formula  symmetry  case  functional  remark  result  expt.
Cu2 Hf4 O1  Fd-3m  -  r2SCAN  -  N(EF) including spin-orbit coupling 0.61 per eV per atom; SOC-corrected cohesive energy 5.89 eV per atom  -
LaInHgS3  Cmcm  +1% uniaxial strain along [100], other dimensions held  HSE06  -  computed minimum direct energy gap 1.571 eV  -
Ba(C2H2O4)(C2O4)·2H2O  C2/c  -  r2SCAN+rVV10  -  conduction-band effective mass along b 4.3 m_e  -
Cd1 S4 Zn3  I-42m  temperature: 300  r2SCAN  -  c-axis κ_lat at 300 K from first-principles Boltzmann transport (r²SCAN) 13.25 W m⁻¹ K⁻¹; lattice thermal conductivity enhancement on isotopic purification at 300 K (r2SCAN) 5.1 %  -
BaSrCa2Zn2Te6  Amm2  -  HSE06  -  CBM effective mass 0.35 m_e  -
tetragonal potassium bifluoride  -  -  HSE06  -  computed minimum vertical gap between the valence and conduction bands 9.40 eV; bandgap calculated with spin–orbit coupling (SOC) 9.40 eV  -
Hf3Si2  P4/mbm  Pt substituting for Si, 1 in 12  vdW-DF2  -  substitution energy E_sub -0.25 eV  -
Ag1 Zn2 Zr1  Fm-3m  -  PET-OMat-S (machine-learned potential)  without LO-TO splitting  maximum zone-center phonon frequency (no LO-TO splitting) 201 cm⁻¹  -
O5 Sc2 Sr2  P4/mmm  n-type carriers  HSE06 + SOC  -  Seebeck coefficient S at T = 900 K and doping concentration 1e+18 cm⁻³ -603 μV K⁻¹; Seebeck coefficient S at T = 900 K and doping concentration 1e+19 cm⁻³ -406 μV K⁻¹; Seebeck coefficient S at T = 900 K and doping concentration 1e+20 cm⁻³ -215 μV K⁻¹; Seebeck coefficient S at T = 900 K and doping concentration 1e+21 cm⁻³ -70 μV K⁻¹  -
Pd4Cu3Si  I4/mmm  -  r2SCAN  -  4d-projected local density of states at the Fermi level per eV per palladium atom 0.22; 3d-projected local density of states at the Fermi level per eV per copper atom 0.11; 3p-projected local density of states at the Fermi level per eV per silicon atom 0.46  -
Ru2SiGe  P21  -  LDA+SOC  doubtful: the gap is so narrow that the bands may be crossed or inverted  computed electronic band gap 0.05 eV  RuSi0.5Ge0.5 (alloy, P213): band gap = 0.2 eV (electrical transport)
Al1 Fe2 Mo1  Fm-3m  double counting: fixed, kelvin: 600  r2SCAN+DMFT at 600 K with a fixed double counting  -  magnetic-ion share of the DMFT DOS at the gap edge where that share is smaller (0 if gapless or if a wide band sets the gap) 0.00 %  -
Ag3 Fe1 O8 V2  C2/c  -  r2SCAN+U  -  conduction-band density-of-states effective mass 5.5 m_e; effective conduction band density of states (300 K) 3.2e+20 per cm³; ΔE to next CB (same spin) 0.01 eV; effective mass of holes 4.5 m_e; hole density-of-states effective mass 7.2 m_e; valence band effective density of states Nv at 300 K 4.9e+20 per cm³  -
Ba1 Bi15 O48 Ti12  P1  -  HSE06  -  largest absolute integrated magnetization in any O atomic sphere 0.21 μ_B; largest absolute integrated magnetization in any Bi atomic sphere 0.10 μ_B  -
Y4Zr3O12  P-1  Y vacancy, site 2i at 0.3 0.13 0.61, in the growth that favours it most  r2SCAN with HSE06 band edges  further charges may be stable  formation energy for EF in the middle of the band gap 1.91 eV  -
orthorhombic antimony selenide  -  using the r2SCAN-rVV10 relaxed structure  G₀W₀@r2SCAN  -  computed minimum vertical gap between the valence and conduction bands 1.50 eV  smallest direct gap = 1.17 eV (orthorhombic, 298 K)
Br1 Cl1 Ge1 Y2  C2/m  -  rVV10  -  V/N 28.0 Å³ per atom  -
CaAuZn2Ga  Imm2  -  r2SCAN  -  ⟨V_Bader⟩(Ca) 14.3 Å3; ⟨V_Bader⟩(Au) 28.2 Å3; ⟨V_Bader⟩(Zn) 17.8 Å3; ⟨V_Bader⟩(Ga) 18.8 Å3  -
C8H22N8NiO10  P-1  -  r2SCAN+rVV10  -  shear modulus 11.4 GPa; Young's modulus of elasticity 30.3 GPa; lateral contraction ratio ν 0.33; mass per unit volume 1.93 g/cc; B 26.2 GPa; elastic anisotropy (universal index) 3.1  -
Sn1 Ti3  Cmcm  pressure: 4 GPa  HSE06  -  electronic density of states near the Fermi level (within about 0.2 eV) 0.591 states/eV per atom  -
S5 Sn1 Th2  Pnma  -  r2SCAN  -  net magnetization 0.00 μB/atom  -
NiAs-type PtSn  P63/mmc  +3.6% shear strain between [11-20] and [1-100]  PBEsol  -  electronic density of states near the Fermi level (within about 0.2 eV) 0.368 states/eV per atom; mean Fermi velocity ⟨vF⟩ 9.679 10⁵ m/s; strain energy 1.705 meV atom⁻¹; shear stress 0.842 GPa  -
cadmium iodide  P-3m1  at T = 300 K  r2SCAN+rVV10  -  50% quantile of the κL-weighted phonon frequency distribution for a 100 nm grain size 33 cm⁻¹; 90% quantile of the κL-weighted phonon frequency distribution for a 100 nm grain size 67 cm⁻¹  -
As1 Ba1 Cr2 O10  P-1  -  r2SCAN  -  r²SCAN energy gap without spin-orbit interaction 2.85 eV  -